Calculated properties

- tetragonal GeNiRhZn [I-4m2, no. 119]: DFT-r2SCAN convex hull distance ΔE_hull 93 meV/atom, atomisation energy per atom 4.19 eV per atom, density of states at the Fermi level 0.35 per eV per atom, bare electronic specific heat coefficient γ 3.32 mJ/(mol K²), theoretical density 9.74 g/cm3
- monoclinic FePt [C2/m, no. 12]: DFT-r2SCAN convex hull distance ΔE_hull 63 meV/atom, atomisation energy per atom 5.45 eV per atom, density of states at the Fermi level 0.65 per eV per atom, bare electronic specific heat coefficient γ 3.08 mJ/(mol K²), theoretical density 14.89 g/cm3, heat of formation with spin-orbit effects included -0.264 eV per atom [experiment: FePt (P4/mmm): formation enthalpy = -46 kJ/mol, or -0.2384 eV/atom (high-temperature direct synthesis calorimetry); FePt (tetraferroplatinum, P4/mmm): density = 15.07 g/cm³]
- orthorhombic Al6Ca3Ga5 [Pmmn, no. 59]: DFT-r2SCAN convex hull distance ΔE_hull 56 meV/atom, atomisation energy per atom 3.34 eV per atom, density of states at the Fermi level 0.26 per eV per atom, bare electronic specific heat coefficient γ 8.7 mJ/(mol K²), theoretical density 3.66 g/cm3
- RbGdCuTe3 [Cmcm]: r2SCAN+rVV10 convex hull distance ΔE_hull 52 meV/atom, atomisation energy per atom 3.86 eV per atom, density of states at the Fermi level 0.66 per eV per atom, bare electronic specific heat coefficient γ 9.30 mJ/(mol K²), theoretical density 5.83 g/cm3, heat of formation with spin-orbit effects included -1.068 eV per atom
- MnIr3 [I4/mmm]: DFT-r2SCAN convex hull distance ΔE_hull 16 meV/atom, atomisation energy per atom 6.39 eV per atom, density of states at the Fermi level 0.88 per eV per atom, bare electronic specific heat coefficient γ 8.32 mJ/(mol K²), theoretical density 18.8 g/cm3, heat of formation with spin-orbit effects included -0.243 eV per atom
- tetragonal Ag2CaY [P4/mmm, no. 123]: DFT-r2SCAN convex hull distance ΔE_hull 22 meV/atom, atomisation energy per atom 3.28 eV per atom, density of states at the Fermi level 0.71 per eV per atom, bare electronic specific heat coefficient γ 6.72 mJ/(mol K²), theoretical density 5.93 g/cm3
- hexagonal Ca3Ga2InMg3 [P-62m, no. 189]: DFT-r2SCAN convex hull distance ΔE_hull 14 meV/atom, atomisation energy per atom 2.55 eV per atom, density of states at the Fermi level 0.50 per eV per atom, bare electronic specific heat coefficient γ 10.71 mJ/(mol K²), theoretical density 3.27 g/cm3
- monoclinic Ge3N3Ta2V4 [C2/c, no. 15]: DFT-r2SCAN convex hull distance ΔE_hull 118 meV/atom, atomisation energy per atom 5.79 eV per atom, density of states at the Fermi level 0.51 per eV per atom, bare electronic specific heat coefficient γ 14.5 mJ/(mol K²), theoretical density 9.18 g/cm3, heat of formation with spin-orbit effects included -0.741 eV per atom
- tetragonal PdRhTi4 [P4/mmm, no. 123]: DFT-r2SCAN convex hull distance ΔE_hull 6 meV/atom, atomisation energy per atom 5.27 eV per atom, density of states at the Fermi level 0.60 per eV per atom, bare electronic specific heat coefficient γ 8.52 mJ/(mol K²), theoretical density 7.13 g/cm3
- La11Pt4Ga9 [Cmmm]: DFT-r2SCAN convex hull distance ΔE_hull 65 meV/atom, atomisation energy per atom 4.66 eV per atom, density of states at the Fermi level 0.54 per eV per atom, bare electronic specific heat coefficient γ 30.5 mJ/(mol K²), theoretical density 8.02 g/cm3, heat of formation with spin-orbit effects included -0.842 eV per atom
- orthorhombic Al7Fe5Y [Imm2, no. 44]: DFT-r2SCAN convex hull distance ΔE_hull 0.0 meV/atom, atomisation energy per atom 4.40 eV per atom, density of states at the Fermi level 0.39 per eV per atom, bare electronic specific heat coefficient γ 12.0 mJ/(mol K²), theoretical density 4.90 g/cm3
- rhombohedral CdCuF6 [R-3, no. 148]: DFT-r2SCAN convex hull distance ΔE_hull 53 meV/atom, atomisation energy per atom 3.00 eV per atom, density of states at the Fermi level 0.20 per eV per atom, bare electronic specific heat coefficient γ 3.84 mJ/(mol K²), theoretical density 4.70 g/cm3